DFT results

Compound	Space group	System	Theory	Result	experimental value
CuCo	P-3m1	-	PET-OMat-S (machine-learned potential)	Voigt–Reuss–Hill shear modulus 66.82 GPa; modulus of elasticity (Hill average) 176.6 GPa; elastic modulus C11 274.1 GPa; elastic modulus C12 135.8 GPa; elastic modulus C13 93.61 GPa; elastic modulus C33 292.1 GPa	-
GaAl3N3P	P3m1	-	MACE-MPA-0 (machine-learned potential)	Voigt–Reuss–Hill shear modulus 70.97 GPa; modulus of elasticity (Hill average) 182.5 GPa; elastic modulus C11 229.7 GPa; elastic modulus C12 89.77 GPa; elastic modulus C13 91.54 GPa; elastic modulus C33 275.3 GPa	-
WV2	Fd-3m, No. 227	-	PET-MAD-S 1.6 (machine-learned potential)	Voigt–Reuss–Hill shear modulus 78.82 GPa; modulus of elasticity (Hill average) 209.6 GPa; elastic modulus C11 327.9 GPa; elastic modulus C12 143.3 GPa; elastic modulus C44 70.93 GPa; Hill-averaged Poisson ratio 0.330	-
W2CSi	P-6m2, No. 187	-	PET-OMAD-S (machine-learned potential)	Voigt–Reuss–Hill shear modulus 158.5 GPa; modulus of elasticity (Hill average) 400.3 GPa; elastic modulus C11 429.3 GPa; elastic modulus C12 205.7 GPa; elastic modulus C13 195.7 GPa; elastic modulus C33 479.2 GPa	-
rock-salt magnesium monosulfide	-	+3% uniaxial strain along [110]	PBEsol	Voigt–Reuss–Hill shear modulus 52.23 GPa; modulus of elasticity (Hill average) 126.5 GPa; strain energy 6.027 meV per atom; applied uniaxial stress (σ > 0 for tension) 3.684 GPa; Hill-averaged Poisson ratio 0.211	-
rock-salt zirconium(III) nitride	-	at 5 GPa	PET-OMAD-S (machine-learned potential)	Voigt–Reuss–Hill shear modulus 143.4 GPa; modulus of elasticity (Hill average) 364.9 GPa; elastic modulus C11 583.5 GPa; elastic modulus C12 107.9 GPa; elastic modulus C44 101.0 GPa; Hill-averaged Poisson ratio 0.272	ZrN (Fm-3m) at ambient pressure: shear modulus 160 GPa, C11 471 GPa (295 K, neutron scattering), C12 88 GPa (295 K, neutron scattering), C44 138 GPa (295 K, neutron scattering), Poisson's ratio 0.22 (sound velocity); ZrN (fcc, Fm-3m) at ambient pressure: Young's modulus 510 GPa
Sc4AgRh3	Im-3m	-	PET-OMAD-S (machine-learned potential)	Voigt–Reuss–Hill shear modulus 40.04 GPa; modulus of elasticity (Hill average) 108.7 GPa; maximum zone-centre phonon frequency ω_max of the modelled cell 277.8 1/cm; energy relative to the composition-weighted average of ScRh and ScAg in their Pm-3m forms 34.19 meV per atom; Hill-averaged Poisson ratio 0.357; polycrystalline longitudinal sound velocity 4.943 km/s	-
TiSi3C4	P-4m2	-	PET-OMat-S (machine-learned potential)	Voigt–Reuss–Hill shear modulus 84.78 GPa; modulus of elasticity (Hill average) 221.2 GPa; elastic modulus C11 407.1 GPa; elastic modulus C12 32.63 GPa; elastic modulus C13 122.3 GPa; elastic modulus C33 330.8 GPa	-
HfTa2C3	I4/mmm, No. 139	-	PET-OMAD-S (machine-learned potential)	Voigt–Reuss–Hill shear modulus 163.1 GPa; modulus of elasticity (Hill average) 410.0 GPa; elastic modulus C11 487.3 GPa; elastic modulus C12 246.6 GPa; elastic modulus C13 105.2 GPa; elastic modulus C33 639.1 GPa	-
B3PN2	Imm2, No. 44	-	GFN1-xTB (tight binding)	Voigt–Reuss–Hill shear modulus 230.3 GPa; modulus of elasticity (Hill average) 538.7 GPa; maximum zone-centre phonon frequency ω_max of the modelled cell 982.1 1/cm; energy relative to the composition-weighted average of BP and BN in their F-43m forms 392.5 meV per atom; Hill-averaged Poisson ratio 0.170; theoretical Vickers hardness (H_v, empirical model) 34.77 GPa	-
Zn4TeS3	P-43m	-	PET-OMAD-S (machine-learned potential)	Voigt–Reuss–Hill shear modulus 29.06 GPa; modulus of elasticity (Hill average) 76.14 GPa; maximum zone-centre phonon frequency ω_max of the modelled cell 293.3 1/cm; energy relative to the composition-weighted average of ZnTe and ZnS in their F-43m forms 49.43 meV per atom; Hill-averaged Poisson ratio 0.310; polycrystalline longitudinal sound velocity 4.720 km/s	-
cristobalite-type boron orthophosphate	-	-	PBEsol	Voigt–Reuss–Hill shear modulus 59.65 GPa; modulus of elasticity (Hill average) 132.5 GPa; elastic modulus C11 144.4 GPa; elastic modulus C12 -37.96 GPa; elastic modulus C13 43.67 GPa	-
Na2ICl	P4/mmm, No. 123	-	PBEsol	Voigt–Reuss–Hill shear modulus 10.78 GPa; modulus of elasticity (Hill average) 27.33 GPa; maximum zone-centre phonon frequency ω_max of the modelled cell 195.1 1/cm; Hill-averaged Poisson ratio 0.267; polycrystalline longitudinal sound velocity 3.325 km/s; polycrystalline shear wave velocity 1.874 km/s	-
Hf3TiN4	Pm-3m, No. 221	-	PET-OMAD-S (machine-learned potential)	Voigt–Reuss–Hill shear modulus 155.7 GPa; modulus of elasticity (Hill average) 386.4 GPa; maximum zone-centre phonon frequency ω_max of the modelled cell 538.0 1/cm; energy relative to the composition-weighted average of TiN and HfN in their Fm-3m forms 16.69 meV per atom; Hill-averaged Poisson ratio 0.241; polycrystalline longitudinal sound velocity 6.120 km/s	-
TaMoN	R3m, No. 160	-	PET-OMat-S (machine-learned potential)	Voigt–Reuss–Hill shear modulus 72.01 GPa; modulus of elasticity (Hill average) 197.4 GPa; elastic modulus C11 344.4 GPa; elastic modulus C12 197.1 GPa; elastic modulus C13 205.8 GPa; elastic modulus C33 388.2 GPa	-
PbF2	Fm-3m	at 15 GPa	PBEsol	Voigt–Reuss–Hill shear modulus 19.90 GPa; modulus of elasticity (Hill average) 57.04 GPa; elastic modulus C11 171.5 GPa; elastic modulus C12 128.6 GPa; elastic modulus C44 18.93 GPa	PbF2 (Fm-3m) at ambient pressure: C11 96.1 GPa (at room temperature); PbF2 (cubic, Fm-3m) at ambient pressure: C44 24.54 GPa (single crystal, 300 K); PbF2 (fluorite, Fm-3m) at ambient pressure: C12 47.2 GPa (single crystal); PbF2 (β, Fm-3m) at ambient pressure: shear modulus 22.7 GPa, Young's modulus 60.6 GPa
beta-trilithium nitride	-	-	PET-OMAD-S (machine-learned potential)	Voigt–Reuss–Hill shear modulus 51.27 GPa; modulus of elasticity (Hill average) 123.7 GPa; elastic modulus C11 138.5 GPa; elastic modulus C12 55.83 GPa; elastic modulus C13 13.33 GPa; elastic modulus C33 191.0 GPa	-
GaAl3N4	P-4m2, No. 115	-	PBEsol	Voigt–Reuss–Hill shear modulus 115.4 GPa; modulus of elasticity (Hill average) 290.0 GPa; elastic modulus C11 393.1 GPa; elastic modulus C12 48.07 GPa; elastic modulus C13 156.5 GPa	-
carbon	Fd-3m, No. 227	at 4 GPa	PET-OMAD-S (machine-learned potential)	Voigt–Reuss–Hill shear modulus 477.8 GPa; modulus of elasticity (Hill average) 1053 GPa; elastic modulus C11 981.1 GPa; elastic modulus C12 169.6 GPa; elastic modulus C44 533.0 GPa; Hill-averaged Poisson ratio 0.101	C (cubic, Fd-3m) at ambient pressure: shear modulus 532.23 GPa (298 K); C (diamond, Fd-3m) at ambient pressure: Young's modulus 1180 GPa, C11 1040 GPa (single crystal, 298 K), C12 125.2 GPa, C44 576.6 GPa (single crystal, 296 K, Brillouin scattering), Poisson's ratio 0.07 (CVD)
CdZn3Se2STe	Cmm2	-	Stillinger-Weber (force field)	Voigt–Reuss–Hill shear modulus 32.77 GPa; modulus of elasticity (Hill average) 85.54 GPa; maximum zone-centre phonon frequency ω_max of the modelled cell 416.7 1/cm; energy relative to the composition-weighted average of CdZn3Se3Te and CdZn3S3Te in their Pmm2 forms 0.377 meV per atom	-
ZrNbC2	P4/mmm, No. 123	-	PET-OMAD-S (machine-learned potential)	Voigt–Reuss–Hill shear modulus 154.3 GPa; modulus of elasticity (Hill average) 383.4 GPa; maximum zone-centre phonon frequency ω_max of the modelled cell 608.9 1/cm; energy relative to the composition-weighted average of ZrC and NbC in their Fm-3m forms -27.92 meV per atom; Hill-averaged Poisson ratio 0.242; polycrystalline longitudinal sound velocity 7.870 km/s	Zr0.5Nb0.5C (alloy, Fm-3m): Young's modulus 451 GPa (before irradiation)
In2Ga2As3Sb	Pm	-	PET-MAD-S 1.6 (machine-learned potential)	Voigt–Reuss–Hill shear modulus 29.00 GPa; modulus of elasticity (Hill average) 73.79 GPa; Hill-averaged Poisson ratio 0.272; theoretical Vickers hardness (H_v, empirical model) 4.379 GPa; polycrystalline longitudinal sound velocity 4.107 km/s; polycrystalline shear wave velocity 2.298 km/s	-
berndtite (stannic sulfide)	P-3m1, No. 164	-0.75% uniaxial strain along [1-100]	PBE+D3(BJ)	Voigt–Reuss–Hill shear modulus 23.53 GPa; modulus of elasticity (Hill average) 58.26 GPa; strain energy 0.504 meV per atom; applied uniaxial stress (σ > 0 for tension) -0.879 GPa; Hill-averaged Poisson ratio 0.238	-
Ta3NbAl8	P3m1, No. 156	-	PET-OMat-S (machine-learned potential)	Voigt–Reuss–Hill shear modulus 76.78 GPa; modulus of elasticity (Hill average) 194.4 GPa; elastic modulus C11 251.4 GPa; elastic modulus C12 80.45 GPa; elastic modulus C13 87.49 GPa; elastic modulus C33 233.2 GPa	-